* MgGa4 (#87): BLYP V/N 20.9 Å^3/atom
* AgCoF4 (#65): r2SCAN+U V/N 13.8 Å^3/atom
* SrMnGe2O6 (#15): r2SCAN+U V/N 13.1 Å^3/atom
* Mn2Co2RhPtAl2 (#115): r2SCAN V/N 12.9 Å^3/atom
* VWS3Se (#156), pressurized to 8 GPa: r2SCAN+D3(BJ) V/N 16.3 Å^3/atom
* K4NaMn3Br12 (#229): r2SCAN+U+rVV10 V/N 30.1 Å^3/atom
* Sr3Se2Te (#164): LDA V/N 30.7 Å^3/atom
* tetragonal chromium monoboride, pressurized to 10 GPa: r2SCAN V/N 8.0 Å^3/atom [expt.: CrB (Cmcm) at ambient pressure: volume 8.50 Å³/atom (diffraction)]
* Ag6Sn (#166): r2SCAN V/N 18.2 Å^3/atom
* ordered Ta0.25Nb0.75Mo (#47), uniaxially strained by +1.6% along [010]: HSE06 V/N 16.5 Å^3/atom
* Cs2RbZrCl6 (R-3m): r2SCAN+rVV10 V/N 34.5 Å^3/atom
* La6Co2Sn (Immm): r2SCAN V/N 29.3 Å^3/atom
* Mg3ZnSeTe3 (#156): MS2 V/N 30.3 Å^3/atom
* Y3Cu2Al4 (#12): r2SCAN V/N 20.2 Å^3/atom
* sodium chlorate (NaClO3) (#198): vdW-DF2 V/N 14.6 Å^3/atom [expt.: volume 14.12 Å³/atom (diffraction)]
* Fe3CuBi2Sb2Te4 (#6), 1/1 superlattice: PBEsol (remark: not the ground state) V/N 28.3 Å^3/atom
* Cs2NaAsBr2Cl4 (#139): LDA V/N 28.2 Å^3/atom
* MoRu3 (#139): SCAN+rVV10 V/N 13.9 Å^3/atom
* DyRu2Pb2 (I4/mmm): PET-OMat-S (machine-learned potential) V/N 23.1 Å^3/atom
* La3LuCu2O8 (#99): r2SCAN+U V/N 13.7 Å^3/atom
* Hf2SnS2Se4 (P3m1), at 3 GPa: HSE06+D3 V/N 22.6 Å^3/atom
* UTeCl9 (#2): r2SCAN+rVV10 V/N 29.1 Å^3/atom
* CdC4N2H4Cl2 (C2/m): r2SCAN+rVV10 V/N 12.6 Å^3/atom [expt.: volume 12.78 Å³/atom (295 K, diffraction)]
* La3RuN (#62): r2SCAN V/N 23.8 Å^3/atom